Formula	Space group	Theory	Vibrational entropy (50 K) [J/(mol K)]	Vibrational entropy (100 K) [J/(mol K)]	Vibrational entropy (200 K) [J/(mol K)]	Vibrational entropy (298 K) [J/(mol K)]	Vibrational entropy (600 K) [J/(mol K)]	Vibrational entropy (1000 K) [J/(mol K)]	observed
rubidium dysprosium zinc telluride (RbDyZnTe3)	Cmcm, #63	r2SCAN+rVV10	55.2	128.4	222.6	280.2	383.4	459.6	-
copper zinc fluoride (CuZn2F8)	C2/m, #12	r²SCAN	20	69	177	264	439	575	-
BaF8O2V2	P-1, #2	r2SCAN+rVV10	29	92	212	307	503	660	-
rubidium potassium thallium iodide (RbK2TlI4)	P2/m, #10	r2SCAN+rVV10	124.0	238.4	370.4	448.8	587.2	688.8	-
bismuth sulfide (Bi2S3)	R-3m, #166	r2SCAN+rVV10	31.5	76.5	145.5	191.5	276.0	339.5	Bi2S3 (Pnma): standard entropy = 200.4 J/(mol K) (298.15 K, evaluated compilation)
Ba2FO3Sc	I4mm, #107	r²SCAN	18.2	59.5	135.1	191.8	303.8	391.3	-
strontium calcium fluoride (SrCa2F6)	I4/mmm, #139	r²SCAN	9.9	49.5	144.9	219.6	366.3	478.8	-
magnesium chromium tungsten oxide (Mg2CrWO6)	P1, #1	r2SCAN+U	5	27	93	157	304	425	-
Mn3(AsO4)2	P21/c	r2SCAN+U	22	77	185	273	464	621	Mn3(AsO4)2 (phase not stated): standard entropy = 319.62 J/(mol K) (single crystal, 298.15 K)
Ba2ZnGeO	P21/m	r2SCAN+rVV10	30.5	80.5	151.5	198.0	283.0	346.0	-
tin oxide (Sn2O3)	R-3, #148	r2SCAN+rVV10	11.0	32.5	75.0	111.0	187.0	248.0	-
As4O9Y2	P-1, #2	r²SCAN	32	96	226	332	556	740	-
ordered Cd0.5Zn0.5Se	P3m1, #156	r2SCAN+rVV10	13.6	32.6	61.2	79.8	113.8	139.2	-
bromellite (BeO)	-	r²SCAN	0.0	0.8	5.8	13.4	37.2	59.6	standard entropy = 14.14 J/(mol K) (298.15 K)
Hg(OH)F	P212121	r²SCAN	17.6	40.0	75.2	100.8	153.6	197.6	-
lanthanum indium oxide (LaInO3)	P6_3cm, #185	r²SCAN	9.0	32.0	79.0	117.5	196.0	258.0	-